| formula | symmetry | case | observed | theory | volume per atom [Å³/atom] |
|---|---|---|---|---|---|
| Sc3CuNi2 | P4/mmm | - | - | r2SCAN+rVV10 | 15.9 |
| NbAt2Cl2 | Immm | - | - | r2SCAN+rVV10 | 31.2 |
| SrLaAgSSe2 | Cmcm | - | - | r2SCAN+D3(BJ)-ATM | 26.1 |
| CaRu4P3 | P4/mmm | - | - | r2SCAN | 15.4 |
| barium hexafluoroarsenate | Pm-3m | - | - | r2SCAN | 17.2 |
| CaS2C2O6F6 | R-3 | - | - | rVV10 | 15.0 |
| Gd2Si0.875Ge0.125O5 | P21/c | random solid solution | - | r2SCAN | 13.0 |
| Sr2Pd6AlSi | C2/m | - | - | r2SCAN | 20.5 |
| NiPd4Al | Cmmm | - | - | r2SCAN | 13.9 |
| AlBiSe3 | C2/m | - | - | MACE-MPA-0+D3(BJ) (machine-learned potential) | 27.5 |
| Ru2MnGe | Fm-3m | - | - | SCAN | 13.1 |
| chalcopyrite silver thioaluminate | - | +1.2% (001) biaxial strain | unstrained AgAlS2 (I-42d): volume 20.80 Å³/atom (diffraction) | PBEsol | 20.8 |